At the PBEsol+DMFT level, La2OsRhSi4 [No. 38] (-2% uniaxial strain along [100]) shows an electronic heat capacity coefficient γ of 9.112 mJ/(mol K²).
According to PBEsol+DMFT, La2RhGa [No. 123] has an electronic heat capacity coefficient γ of 7.572 mJ/(mol K²).
At the PBEsol+DMFT level, a (001)-oriented slab of Rh2Ni3 (about 13 Å thick ({110} on the underlying cubic axes), with Co for the outermost Ni) shows an electronic heat capacity coefficient γ of 66.90 mJ/(mol K²).
At the PBEsol+DMFT level, HfPd2Al [I4/mmm] shows an electronic heat capacity coefficient γ of 5.220 mJ/(mol K²).
At the PBEsol+DMFT level, Ti4O [No. 221] (on the lattice of Zr4O) shows an electronic heat capacity coefficient γ of 16.885 mJ/(mol K²).
At the PBEsol+DMFT level, V4CrMn [P4/mmm] (+1.2% biaxial strain in the (100) plane) shows an electronic heat capacity coefficient γ of 15.366 mJ/(mol K²).
According to PBEsol+DMFT, Sc4FeAl3 [P4/mmm] (+0.8% biaxial strain in the (001) plane) has an electronic heat capacity coefficient γ of 9.080 mJ/(mol K²).
According to PBEsol+DMFT, TiSi2-type TiGe2 (+0.5% biaxial strain in the (001) plane) has an electronic heat capacity coefficient γ of 2.817 mJ/(mol K²).
According to PBEsol+DMFT, the (001) facet of Ni5Cu4 [No. 139] (3.5 Å film) has an electronic heat capacity coefficient γ of 260.55 mJ/(mol K²).
At the PBEsol+DMFT level, PtPd3 [No. 65] shows an electronic heat capacity coefficient γ of 15.268 mJ/(mol K²).
According to PBEsol+DMFT, MoCr4Al [F-43m] (+1.5% uniaxial strain along [110], other dimensions held) has an electronic heat capacity coefficient γ of 11.046 mJ/(mol K²).
According to PBEsol+DMFT, NiAlSb [No. 216] has an electronic heat capacity coefficient γ of 2.115 mJ/(mol K²).
At the PBEsol+DMFT level, WV3P4 [No. 6] shows an electronic heat capacity coefficient γ of 10.616 mJ/(mol K²).
According to PBEsol+DMFT, TaW2VP4 [No. 187] has an electronic heat capacity coefficient γ of 11.008 mJ/(mol K²).
According to PBEsol+DMFT, ZrRhNiCu [Pmmm] has an electronic heat capacity coefficient γ of 2.976 mJ/(mol K²).
At the PBEsol+DMFT level, CoSn4 [No. 125] (+1% biaxial strain in the (001) plane) shows an electronic heat capacity coefficient γ of 5.380 mJ/(mol K²).
According to PBEsol+DMFT, SrNi2As2 [I4/mmm] (+3% biaxial strain in the (100) plane, other dimensions held) has an electronic heat capacity coefficient γ of 8.045 mJ/(mol K²). Experimentally, SrNi2As2 (I4/mmm) has a Sommerfeld coefficient of 8.7 mJ/(mol K²) (from 0.7 to 3 K, from the heat capacity, on a single crystal).
According to PBEsol+DMFT, zircon-type HoCrO4 has an electronic heat capacity coefficient γ of 43.434 mJ/(mol K²).
At the PBEsol+DMFT level, the (111) surface of Mn3Ir [Pm-3m] (4.1 Å film) shows an electronic heat capacity coefficient γ of 17.140 mJ/(mol K²).
According to PBEsol+DMFT, Ba2RuAgC [No. 123] has an electronic heat capacity coefficient γ of 8.790 mJ/(mol K²).
According to PBEsol+DMFT, A15 Nb3Sb has an electronic heat capacity coefficient γ of 4.040 mJ/(mol K²). Measurements on it find a Sommerfeld coefficient of 4.4 mJ/(mol K²) (A15, heat capacity).
At the PBEsol+DMFT level, Nb2GaC MAX phase [No. 194] (-0.75% biaxial strain in the (0001) plane) shows an electronic heat capacity coefficient γ of 4.272 mJ/(mol K²).
At the PBEsol+DMFT level, Ta5VSi4 [No. 83] shows an electronic heat capacity coefficient γ of 19.08 mJ/(mol K²).
At the PBEsol+DMFT level, TiMoC [R3m] shows an electronic heat capacity coefficient γ of 5.394 mJ/(mol K²).